cubic Na8Al6Si6O25 (space group P23) by hybrid DFT (HSE06) → volume 15.7 A^3/atom
cubic BaSrPtAg (space group F-43m) by DFT (r2SCAN) → volume 28.4 A^3/atom
cubic AlHf4S8 (space group F-43m) by DFT (r2SCAN) → volume 20.9 A^3/atom
monoclinic CsTlHgSe2 (space group P2/c) by r²SCAN+rVV10 → volume 33.8 A^3/atom
B19 TiPt (space group Pmma), uniaxial [010] strain of +1.5% by MACE-MPA-0 (machine-learned potential) → volume 15.7 A^3/atom; vs observed: unstrained TiPt (Pm-3m): volume = 16.26 Å³/atom (diffraction)
triclinic C12H15CuN3O5 (space group P-1) by r²SCAN+rVV10 → volume 10.1 A^3/atom
trigonal TiNb3S8 (space group P-3m1) by rev-vdW-DF2 → volume 19.0 A^3/atom
monoclinic Sr4PbTe3Se2 (space group Cm) by DFT-PBEsol → volume 33.2 A^3/atom